First-principles data

## BaInOsO₆ (barium indium osmium oxide) [P312]
DFT (r2SCAN) results
calculated Eg: 0.2 eV

## wurtzite-derived Zn₃WN₄
HSE06+D3 results
calculated Eg: 4.0 eV
measured: band gap = 4.0 eV (powder, diffuse reflectance)

## MgMnTe2 [P-4m2]
hybrid DFT (HSE06) results
calculated Eg: 3.2 eV

## inverse spinel Cd₂SnO₄ [Imma]
hybrid DFT (HSE06) results
calculated Eg: 1.9 eV

## orthorhombic SiSe₂
HSE06+D3 results
calculated Eg: 2.5 eV
measured: SiSe2 (phase not stated): band gap = 2.4 eV

## Hf-Ti-Ir compound Hf₃TiIr₄ [Imm2], -1% biaxial strain in the (100) plane
DFT (r2SCAN) results
calculated Eg: 0.0 eV

## Hf-Cr-In compound Hf₄Cr₂In₅ [P2/m]
DFT (r2SCAN) results
calculated Eg: 0.0 eV

## NaYbSiO₄ [Pnma]
hybrid DFT (HSE06) results
calculated Eg: 4.9 eV

## weberite-type Gd₃NbO₇ [C222₁]
r2SCANh results
calculated Eg: 3.9 eV

## (NH₄)₄Rh(NO₃)Cl₆ [R32]
hybrid DFT (HSE06) results
calculated Eg: 3.5 eV

## Ba₂Ag₅BiS₆ (barium silver bismuth sulfide) [C2/m]
optB86b-vdW results
calculated Eg: 1.2 eV

## ZrTiTe₃ (zirconium titanium telluride) [P2₁/m], (010) face, 9.5 Å film
hybrid DFT (HSE06) results
calculated Eg: 0.0 eV

## C₂₆H₂₀MnN₁₀O₄S₂ [P-1]
hybrid DFT (HSE06) results
calculated Eg: 2.1 eV

## Bi₆GeTe₁₀ [R-3m]
hybrid DFT (HSE06) results
calculated Eg: 0.9 eV

## PoGa₂S₄ [I4/m], +3.6% biaxial strain in the (001) plane, other dimensions held
RS-DDH results
calculated Eg: 2.8 eV

## double perovskite LiLa₂SbO₆
hybrid DFT (HSE06) results
calculated Eg: 6.0 eV

## Ag2SnSe2Te [Cmc21]
evGW@r2SCAN results
calculated Eg: 0.5 eV

## LiScGe2O6 [P21/c]
DFT (r2SCAN) results
calculated Eg: 4.5 eV

## Mg2PbZn2Te5 [I-4m2]
MN15 results
calculated Eg: 2.7 eV

## Y₅C (yttrium carbide) [C2/m]
HSE12s results
calculated Eg: 0.0 eV

## Ni-Rh-Ir-Al compound Ni₂RhIrAl₄ [R-3m]
DFT (r2SCAN) results
calculated Eg: 0.0 eV

## Sr₂RuCoO₆ (strontium ruthenium cobalt oxide) [C2/m]
PBEsol+SOC results
calculated Eg: 0.0 eV

## β-BaZrP₂O₈
hybrid DFT (HSE06) results
remark: doubtful: two programs disagree under PBEsol
calculated Eg: 5.8 eV

## CuIn2AsS2 [I-4m2]
hybrid DFT (HSE06) results
calculated Eg: 0.6 eV